Simulation summary

Q: What does HSE06 hybrid DFT give for Cu2 Hg1 In2 S2 Se3 in Cm?
A: The theoretical band gap is 0.70 eV.

Task: estimate the HSE06 hybrid DFT result for KGaBr4 (potassium gallium bromide) in R3c.
Answer: theoretical band gap 4.91 eV

Task: estimate the r²SCAN+rVV10 result for As1 K2 Li1 S4 in Fddd.
Answer: theoretical band gap 2.21 eV

Q: What does r2SCAN meta-GGA give for YGaMoO6 (yttrium gallium molybdenum oxide) in Pc?
A: The theoretical band gap is 2.42 eV.

Q: What does HLE17 give for 2H-ScCuO2 in P63/mmc (+1.5% uniaxial strain along [0001], other dimensions held)?
A: The theoretical band gap is 2.95 eV.
When unstrained ScCuO2 (phase not stated) is measured, the band gap is 3.5 eV.

Task: estimate the r2SCAN meta-GGA result for ZrCuGe2 in P4/nmm.
Answer: theoretical band gap 0.00 eV

Q: What does HSE06 hybrid DFT give for Ra2ZnP2 in Ibam?
A: The theoretical band gap is 1.27 eV.

Task: estimate the HSE06 hybrid DFT result for YGaF6 in Fm-3m.
Answer: theoretical band gap 9.03 eV

Q: What does HSE06 hybrid DFT give for Br2 F2 Ir1 in Cmmm?
A: The theoretical band gap is 0.00 eV.

Task: estimate the evGW0 result for zinc blende AlN.
Answer: theoretical band gap 5.50 eV
In the lab, it shows a band gap of 5.34 eV (zinc blende, indirect).

Task: estimate the DFT (PBEsol) result for the Ta-Mo compound Ta5Mo3 in Pmm2.
Answer: theoretical band gap 0.00 eV

Task: estimate the r2SCAN meta-GGA result for the Pt-Au compound Pt5Au in P4/mmm (under an applied pressure of 5 GPa).
Answer: theoretical band gap 0.00 eV

Task: estimate the HSE06 hybrid DFT result for As4 Ga1 Ge1 In1 Zn1 in Pc.
Answer: theoretical band gap 0.88 eV

Q: What does r2SCAN meta-GGA give for Cd6 S1 Se5 in Cmmm (remark: doubtful: the gap is so narrow that the bands may be crossed or inverted)?
A: The theoretical band gap is 0.06 eV.

Q: What does HSE06 hybrid DFT give for the Ra-Sn compound Ra2Sn in Pnma?
A: The theoretical band gap is 0.24 eV.

Q: What does HSE06 hybrid DFT give for Cs2PbTe2 (cesium lead telluride) in P21/c?
A: The theoretical band gap is 1.74 eV.

Q: What does HSE06 hybrid DFT give for a random substitutional alloy of Ca0.375Sr0.625SnO3 in Pnma?
A: The theoretical band gap is 3.75 eV.

Task: estimate the HSE06 hybrid DFT result for Ti3SiC4 in P-6m2.
Answer: theoretical band gap 0.00 eV

Q: What does HSE06 hybrid DFT give for the Zr-In-Bi compound Zr6InBi in Pm-3?
A: The theoretical band gap is 0.00 eV.

Task: estimate the HSE06+D3 result for CdGaAlTe4 in I-4.
Answer: theoretical band gap 1.81 eV

Task: estimate the HSE06+D3 result for Po1 Se2 in Pbca.
Answer: theoretical band gap 1.30 eV

Task: estimate the HSE06 hybrid DFT result for ordered Rb0.5K0.5BBr4 in R-3.
Answer: theoretical band gap 5.91 eV

Task: estimate the HSE06 hybrid DFT result for TlNiAlF6 (thallium nickel aluminum fluoride) in P312.
Answer: theoretical band gap 5.81 eV

Q: What does HSE06 hybrid DFT give for the Pd-Ag compound PdAg5 in Cmmm ((100) plane strained biaxially by +2.4%)?
A: The theoretical band gap is 0.00 eV.

Q: What does HSE06 hybrid DFT give for UOIBr in Pc?
A: The theoretical band gap is 1.83 eV.

Task: estimate the r2SCAN meta-GGA result for Na3RhCl6 (sodium rhodium chloride) in P-31c.
Answer: theoretical band gap 2.23 eV

Q: What does HSE06 hybrid DFT give for Fe1 Li3 Nb3 Os2 Sn3 in Imm2?
A: The theoretical band gap is 0.98 eV.

Task: estimate the HSE06 hybrid DFT result for ordered Ba1.5Sr0.5ZnWO6 in R3m.
Answer: theoretical band gap 4.51 eV

Q: What does HSE06 hybrid DFT give for the Ni-Hf compound NiHf in P31m?
A: The theoretical band gap is 0.00 eV.

Q: What does TASK give for TiSeS4 in P2/m (-2.4% biaxial strain in the (100) plane)?
A: The theoretical band gap is 0.92 eV.

Task: estimate the rev-vdW-DF2 result for C1 Si1 in Cmmm (under an applied pressure of 4 GPa).
Answer: theoretical band gap 0.00 eV
Experimentally, C1 Si1 (4H polytype, P63mc) at ambient pressure has a band gap of 3.26 eV.

Task: estimate the r2SCAN meta-GGA result for As1 I1 O5 in Cc.
Answer: theoretical band gap 3.05 eV